Simulation summary

DFT (r2SCAN) gives Pd$_6$AuZn$_2$ in P4$_2$/mnm, No. 136 an energy above hull of 24 meV/atom, a cohesive energy of 3.76 eV/atom, a states at Fermi level of 0.48 per eV per atom, an unenhanced Sommerfeld coefficient of 10.17 mJ/(mol K²), a density of 11.99 g/cm³ and a formation energy with spin-orbit coupling of -0.323 eV/atom.

DFT (r2SCAN) predicts that Nb$_2$Mn$_3$Si in P6$_3$/mmc, No. 194 has an energy above hull of 21 meV/atom, a cohesive energy of 4.85 eV/atom, a states at Fermi level of 0.83 per eV per atom, an unenhanced Sommerfeld coefficient of 11.76 mJ/(mol K²) and a density of 7.67 g/cm³.

DFT (r2SCAN) gives La$_3$PdSi$_3$ in Imm2, No. 44 an energy above hull of 32 meV/atom, a cohesive energy of 5.14 eV/atom, a states at Fermi level of 0.52 per eV per atom, an unenhanced Sommerfeld coefficient of 8.54 mJ/(mol K²) and a density of 5.88 g/cm³.

DFT (r2SCAN) predicts that Sc$_{10}$Ga$_3$Ge$_3$ in P-62m, No. 189 has an energy above hull of 0.0 meV/atom, a cohesive energy of 4.54 eV/atom, a states at Fermi level of 0.48 per eV per atom, an unenhanced Sommerfeld coefficient of 18.1 mJ/(mol K²) and a density of 4.42 g/cm³.

DFT (r2SCAN) predicts that SrYSi$_3$ in Cmcm, No. 63 has an energy above hull of 109 meV/atom, a cohesive energy of 4.49 eV/atom, a states at Fermi level of 0.51 per eV per atom, an unenhanced Sommerfeld coefficient of 6.05 mJ/(mol K²) and a density of 3.88 g/cm³.

r²SCAN+rVV10 predicts that a-As$_5$Se$_{10}$S$_{85}$ (remark: a learned potential made the glass) has a vibrational entropy at 300 K of 4.10 k_B per atom and a zero-point energy of 40.6 meV/atom.

r²SCAN with the coupling to phonons predicts that RuRh$_3$ in R-3m, No. 166 (spin-orbit: if heavy) has a Sommerfeld coefficient γ in r2SCAN, with any correction for spin-orbit coupling of 15.52 mJ/(mol K²). Experiment gives Rh0.75Ru0.25 (alloy, Fm-3m) a Sommerfeld coefficient of 4.385 mJ/(mol K²) (low-temperature specific heat).

DFT (r2SCAN) gives YCoB$_2$ in Pnma, No. 62 an isochoric heat capacity (50 K) of 8.4 J/(mol K), an isochoric heat capacity (100 K) of 30.4 J/(mol K), an isochoric heat capacity (200 K) of 58.4 J/(mol K), an isochoric heat capacity (298 K) of 74.0 J/(mol K), an isochoric heat capacity (600 K) of 91.2 J/(mol K) and an isochoric heat capacity (1000 K) of 96.4 J/(mol K).

PBEsol+DMFT predicts that MgRuO$_4$ in P2/c, No. 13 has an electronic heat capacity coefficient γ of 13.284 mJ/(mol K²).

DFT (r2SCAN) gives RbCuO in I4/mmm, No. 139 an isochoric heat capacity (50 K) of 27.9 J/(mol K), an isochoric heat capacity (100 K) of 45.3 J/(mol K), an isochoric heat capacity (200 K) of 58.8 J/(mol K), an isochoric heat capacity (298 K) of 65.4 J/(mol K), an isochoric heat capacity (600 K) of 72.0 J/(mol K) and an isochoric heat capacity (1000 K) of 73.8 J/(mol K).

DFT (r2SCAN) predicts that ordered PtCd$_{0.5}$Zn$_{0.5}$ in P4/mmm, No. 123 has an isochoric heat capacity (50 K) of 21.0 J/(mol K), an isochoric heat capacity (100 K) of 37.8 J/(mol K), an isochoric heat capacity (200 K) of 46.2 J/(mol K), an isochoric heat capacity (298 K) of 48.2 J/(mol K), an isochoric heat capacity (600 K) of 49.4 J/(mol K) and an isochoric heat capacity (1000 K) of 49.8 J/(mol K).

DFT (r2SCAN) predicts that CaNiGa$_3$ in Cmcm, No. 63 has an energy above hull of 33 meV/atom, a cohesive energy of 3.55 eV/atom, a states at Fermi level of 0.28 per eV per atom, an unenhanced Sommerfeld coefficient of 3.30 mJ/(mol K²) and a density of 5.79 g/cm³.

PET-MAD, harmonic, on a structure that the potential relaxed and DFT didn't gives YGa3O6 in P42/nmc a ratio of the lowest phonon gap's upper edge to its lower (1 if there is no gap) by a learned potential of 1, a zero-point energy by a learned potential of 67.1 meV per atom and a vibrational entropy at 298 K by a learned potential of 184 J/(mol K).

DFT (r2SCAN) gives Pd$_{13}$Tl$_9$ in P-3m1, No. 164 an energy above hull of 21 meV/atom, a cohesive energy of 3.52 eV/atom, a states at Fermi level of 0.30 per eV per atom, an unenhanced Sommerfeld coefficient of 15.4 mJ/(mol K²), a density of 13.18 g/cm³ and a formation energy with spin-orbit coupling of -0.255 eV/atom.

PBEsol+DMFT predicts that CoIr5Cu2Al6 in Pm has an electronic heat capacity coefficient γ of 21.99 mJ/(mol K²).

PBEsol+DMFT predicts that the (110) surface of WMn2Ga in Fm-3m (8.3 Å film) has an electronic heat capacity coefficient γ of 45.04 mJ/(mol K²).

r²SCAN+U gives Ba$_5$Nd$_8$Mn$_4$O$_{21}$ in I4/m, No. 87 a vibrational entropy (50 K) of 103 J/(mol K), a vibrational entropy (100 K) of 315 J/(mol K), a vibrational entropy (200 K) of 711 J/(mol K), a vibrational entropy (298 K) of 1015 J/(mol K), a vibrational entropy (600 K) of 1626 J/(mol K) and a vibrational entropy (1000 K) of 2098 J/(mol K).

DFT (r2SCAN) predicts that Sr$_2$Au$_7$Ge in P-4m2, No. 115 has an energy above hull of 94 meV/atom, a cohesive energy of 3.60 eV/atom, a states at Fermi level of 0.32 per eV per atom, an unenhanced Sommerfeld coefficient of 7.5 mJ/(mol K²), a density of 12.04 g/cm³ and a formation energy with spin-orbit coupling of -0.456 eV/atom.

DFT (r2SCAN) gives Sc$_4$Ta$_2$C$_3$S$_3$ in C2/c, No. 15 an energy above hull of 92 meV/atom, a cohesive energy of 6.71 eV/atom, a states at Fermi level of 0.37 per eV per atom, an unenhanced Sommerfeld coefficient of 10.6 mJ/(mol K²), a density of 6.46 g/cm³ and a formation energy with spin-orbit coupling of -1.394 eV/atom.

DFT (r2SCAN) gives Mg$_{61}$Ta$_{32}$Ni$_7$ metallic glass (remark: a learned potential made the glass; the alloy has partly unmixed; some cells are partly ordered) a vibrational entropy at 300 K of 4.09 k_B per atom and a zero-point energy of 31.5 meV/atom.

DFT (r2SCAN) predicts that Ba$_3$Ru$_2$OsO$_9$ in R-3m, No. 166 has an energy above hull of 11 meV/atom, a cohesive energy of 5.51 eV/atom, a states at Fermi level of 0.19 per eV per atom, an unenhanced Sommerfeld coefficient of 6.9 mJ/(mol K²), a density of 7.52 g/cm³ and a formation energy with spin-orbit coupling of -2.020 eV/atom.

DFT (r2SCAN) gives MgCr$_5$S$_8$ in I-4m2, No. 119 a vibrational entropy (50 K) of 17 J/(mol K), a vibrational entropy (100 K) of 77 J/(mol K), a vibrational entropy (200 K) of 221 J/(mol K), a vibrational entropy (298 K) of 336 J/(mol K), a vibrational entropy (600 K) of 563 J/(mol K) and a vibrational entropy (1000 K) of 738 J/(mol K).

DFT (r2SCAN) gives BiRh$_3$O$_6$ in Cmmm, No. 65 an isochoric heat capacity (50 K) of 28 J/(mol K), an isochoric heat capacity (100 K) of 71 J/(mol K), an isochoric heat capacity (200 K) of 145 J/(mol K), an isochoric heat capacity (298 K) of 188 J/(mol K), an isochoric heat capacity (600 K) of 231 J/(mol K) and an isochoric heat capacity (1000 K) of 242 J/(mol K).

DFT (r2SCAN) gives amorphous Co82P18 (remark: a learned potential made the glass) a vibrational entropy at 300 K of 3.39 k_B per atom and a zero-point energy of 39.9 meV/atom.

DFT (r2SCAN) predicts that ThRhGa in P-62m, No. 189 has a vibrational entropy (50 K) of 17.7 J/(mol K), a vibrational entropy (100 K) of 50.7 J/(mol K), a vibrational entropy (200 K) of 96.3 J/(mol K), a vibrational entropy (298 K) of 125.1 J/(mol K), a vibrational entropy (600 K) of 176.4 J/(mol K) and a vibrational entropy (1000 K) of 214.5 J/(mol K).

PBEsol+DMFT predicts that BaNbB$_4$ in Cmmm, No. 65 has an electronic heat capacity coefficient γ of 4.908 mJ/(mol K²).

r²SCAN+rVV10 predicts that hexagonal GaTe has an isochoric heat capacity (50 K) of 20.8 J/(mol K), an isochoric heat capacity (100 K) of 36.0 J/(mol K), an isochoric heat capacity (200 K) of 45.4 J/(mol K), an isochoric heat capacity (298 K) of 47.8 J/(mol K), an isochoric heat capacity (600 K) of 49.4 J/(mol K) and an isochoric heat capacity (1000 K) of 49.6 J/(mol K). In the lab, GaTe (C2/m) shows a heat capacity of 48.96 J/(mol K) (298.15 K, adiabatic calorimetry).

r²SCAN+rVV10, harmonic predicts that KBa$_2$SrPOTe in Imm2, No. 44 (element: Ba) has a ratio of the lowest phonon gap's upper edge to its lower (1 if there is no gap) by r2SCAN of 1.13, a zero-point energy by r2SCAN of 24.6 meV per atom, a vibrational entropy at 298 K by r2SCAN of 295.4 J/(mol K), a mean frequency of Ba's vibrations by r2SCAN of 83 cm⁻¹, a mean force constant of Ba by r2SCAN of 77 N/m and a root-mean-square displacement of Ba along one axis at 0 K by r2SCAN of 0.0466 Å.

PET-OMAD-S (machine-learned potential) gives AlB2-type YB$_2$ a mean linear thermal expansion coefficient at 300 K of 7.409 10⁻⁶/K, a mean Grüneisen parameter at 300 K of 1.351, a heat capacity at constant pressure at 300 K of 54.57 J/(mol K) and an entropy at 298.15 K of 45.84 J/(mol K). Experiment gives it a linear thermal expansion coefficient of 9.4 10⁻⁶/K (AlB2 type, along a, 293 to 873 K).

r²SCAN+rVV10, harmonic gives Sr4Bi2O in I4mm a ratio of the lowest phonon gap's upper edge to its lower (1 if there is no gap) by r2SCAN of 1.13, a zero-point energy by r2SCAN of 22.6 meV per atom and a vibrational entropy at 298 K by r2SCAN of 302.4 J/(mol K).

r²SCAN+U gives NaUI$_4$Cl$_2$ in C2, No. 5 an isochoric heat capacity (50 K) of 120.8 J/(mol K), an isochoric heat capacity (100 K) of 165.6 J/(mol K), an isochoric heat capacity (200 K) of 188.8 J/(mol K), an isochoric heat capacity (298 K) of 194.4 J/(mol K), an isochoric heat capacity (600 K) of 198.4 J/(mol K) and an isochoric heat capacity (1000 K) of 199.2 J/(mol K).

PBEsol+DMFT predicts that the (001) surface of TiTa in P4/nmm (6.4 Å film) has an electronic heat capacity coefficient γ of 5.350 mJ/(mol K²).